Benchmark for C54 TiSi2

Transverse speed of sound: calculated: r2SCAN 5.44 km/s; PET-OMat-S (machine-learned potential) 5.063 km/s; PET-OMAD-S (machine-learned potential) 4.937 km/s; PBEsol 5.369 km/s | experiment: 5.34 km/s (at room temperature, from the elastic constants, on a single crystal); 5.345 km/s (single crystal, Hill average of Nakamura's measured single-crystal elastic constants)
Heat capacity at 300 K: calculated: r2SCAN 65.7 J/(K mol TiSi2); PET-OMAD-S (machine-learned potential) 65.7 J/(K mol TiSi2); PBEsol 65.52 J/(K mol TiSi2) | experiment: 65.5 J/(mol K) (heat capacity, 298.15 K); 65.49 J/(mol K) (heat capacity, 298 K)
Lattice thermal conductivity at 300 K: calculated: r2SCAN 31 W/(m K) | experiment: 46 W/(m K) (thermal conductivity, 298 K); 46.4 W/(m K) (thermal conductivity, 293 K)
Bulk modulus: calculated: rVV10 136 GPa; PBE 142 GPa; BLYP 116 GPa; revTPSS 157 GPa; vdW-DF-cx 148 GPa; LDA 160 GPa; r2SCAN 149 GPa; PBE+D3 157 GPa; vdW-DF3-opt2 144 GPa; PBEsol 153.4 GPa; AM05 158 GPa; MS2 151 GPa; B3LYP 135 GPa; vdW-DF2 109 GPa | experiment: 148.9 GPa (single crystal, Hill average of Nakamura's measured elastic constants)
Formation energy: calculated: PBE+D3 -0.684 eV/atom; AM05 -0.712 eV/atom; r²SCAN-L -0.424 eV/atom; PBEsol -0.669 eV/atom; HSEsol -0.64 eV/atom; r²SCAN+D4 -0.563 eV/atom; r2SCAN -0.524 eV/atom; PET-OMat-S (machine-learned potential) -0.552 eV/atom; optB86b-vdW -0.559 eV/atom; revTPSS -0.714 eV/atom; PBE -0.556 eV/atom; BEEF-vdW, with its ensemble's spread -0.531 eV/atom; LDA -0.658 eV/atom; HSE06 -0.568 eV/atom | experiment: -170.9 kJ/mol, or -0.5904 eV/atom (formation enthalpy, powder, high-temperature calorimetry)
Poisson's ratio: calculated: PBE 0.188; revPBE 0.186; OFR2 0.186; revTPSS 0.19; BEEF-vdW 0.189; BLYP 0.187; r2SCAN 0.179; PBE+D3 0.186; r²SCAN+D3 0.179; LDA 0.191; PBEsol 0.189; r²SCAN+D4 0.179; SCAN 0.186; PET-OMat-S (machine-learned potential) 0.192 | experiment: 0.24
Entropy at 300 K: calculated: PET-OMAD-S (machine-learned potential) 63.6 J/(K mol TiSi2); PBEsol 61.41 J/(K mol TiSi2) | experiment: 61.1 J/(mol K) (standard entropy, orthorhombic, 298 K)
Plasma energy: calculated: PBEsol 5.144 eV; r²SCAN, from the Fermi surface 5.33 eV; r2SCAN 5.32 eV; r²SCAN+rVV10 5.345 eV; r²SCAN, from the optical spectrum 5.32 eV | experiment: 4.2 eV (Drude fit to optical constants)
Melting point: calculated: r2SCAN 1746 K | experiment: 1480 °C, or 1753 K (orthorhombic); 1540 °C, or 1813 K (C54 orthorhombic); 1500 °C, or 1773 K (congruent); 1499 °C, or 1772 K
Mean speed of sound: calculated: r2SCAN 5.99 km/s | experiment: 5.894 km/s (single crystal, Hill average of Nakamura's measured single-crystal elastic constants)